Calculated properties

DFT (r2SCAN) run on Ru2FeSn (No. 225) finished: maximum atomic magnetic moment μ_max = 3.35 μ_B, magnetic polarization J = 0.86 T, Fermi-level spin polarization magnitude = 8 %, energetic preference for ferromagnetism over the lowest-lying alternative ordering = 133 meV per magnetic atom [experiment: ordered moment 3.16 μB (for Fe, 15 K, neutron powder diffraction), saturation moment per atom 0.825 μB (Heusler, 77 K, in a field of 7 kOe)]
hybrid DFT (HSE06) run on AuSi (No. 71) finished: lowest zone-center optical phonon frequency (negative if imaginary) = 45.02 cm⁻¹
DFT (r2SCAN) run on GaAlNP (P3m1), at 1.5 GPa finished: lowest zone-center optical phonon frequency (negative if imaginary) = 118.1 cm⁻¹
DFT (r2SCAN) run on La2YMg2 (R-3m) finished: volumetric mass density = 4.41 g/cm^3, E_coh = 3.16 eV atom⁻¹, total density of states (TDOS) at E_F = 0.886 per eV per atom
HSE06 with spin–orbit coupling run on As2SeS2 (No. 166) finished: thermopower of the undoped material at 600 K assuming DOS-proportional scattering = -863 uV/K, thermopower of the undoped material at 900 K assuming DOS-proportional scattering = -552 uV/K
r²SCAN with spin–orbit coupling run on SrIrP (No. 198) (remark: The undoped crystal's own electrons and holes change the coefficient by 10 μV/K or more up to 10²¹ per cm³ at 300 K, up to 10²¹ at 600 K and up to 10²¹ at 900 K, and the second set's often at heavier doping and lower temperature too. Those values hang on the overlap, and on giving electrons and holes the same relaxation time. r2SCAN can close a real gap. HSE06 gives these bands no gap) finished: undoped conductivity σ divided by scattering time τ at 300 K = 120 ×10¹⁸ per Ω m s, undoped conductivity σ divided by scattering time τ at 600 K = 120 ×10¹⁸ per Ω m s, undoped conductivity σ divided by scattering time τ at 900 K = 120 ×10¹⁸ per Ω m s
hybrid DFT (HSE06) run on B2F4 (P21/c) finished: computed E_g (direct) = 6.79 eV
r²SCAN+U run on GaVF4 (C2/c) finished: T_Curie = 12 K, T_MFA = 29 K, θ_CW = 29 K, total magnon bandwidth W_mag = 14 meV
hybrid DFT (HSE06) run on ordered AgTe0.5S1.5 (No. 9), P-on-S substitution (PS), 4a position with (x, y, z) = (0.28, 0.13, 0.64) finished: (+1/+2) CTL above the VBM = 0.09 eV, (+1/+2) CTL below the CBM = 2.18 eV, (−1/+1) CTL above the VBM = 0.84 eV, (−1/+1) CTL below the CBM = 1.43 eV
r²SCAN+rVV10 run on K3CeU3Te8 (No. 166) finished: magnetic moment on the cerium atom = 1.03 μ_B, magnetic moment on the uranium atom = 2.58 μ_B
hybrid DFT (HSE06) run on Sr8Bi4OF2 (No. 139), Sn-on-Bi substitution (SnBi) (14-fold site), sublattice concentration 1/8 (remark: doubtful: a missing or small moment may come from starting with too little spin, or none) finished: computed largest E_g near the Fermi energy = 1.077 eV, M_tot per cell = 0.000 μ_B, maximum site-projected spin moment = 0.000 μ_B
r²SCAN+rVV10 run on Ti(10-11) (P63/mmc)/KH(100) (Fm-3m) interface finished: shortest film–substrate distance = 1.90 angstrom, interface dipole = 3.30 eV
r²SCAN+U+rVV10 run on Tl4VCl7 (No. 12) finished: critical temperature for antiferromagnetic order = 8.1 K, T_MFA = 48 K, θ_CW = -47 K, total magnon bandwidth W_mag = 12 meV, largest spin-wave velocity = 9.0 km s⁻¹
r²SCAN+rVV10 with HSE06 band edges run on AgCdInS3 (No. 8), N-on-S substitution (NS), 2a site at x = 0.17, y = 0, z = 0.91, growth conditions giving the lowest defect formation energy (remark: further charges may be stable) finished: defect formation energy of the -1 charge state for E_F at the valence band edge = 4.04 eV
r²SCAN with spin–orbit coupling run on AgHg2O2(NO3) (No. 62) finished: SOC-induced valence-band spin splitting = 0.00 meV, valence-band spin-splitting strength α_v = 0.00 eV Å, SOC-induced conduction-band spin splitting = 0.00 meV, spin-splitting coefficient α for conduction electrons = 0.00 eV Å
DFT (r2SCAN) run on Pt3Au (No. 166) finished: Pt 5d PDOS at E_F (states/eV/Pt atom) = 1.52, Au 5d PDOS at E_F (states/eV/Au atom) = 0.22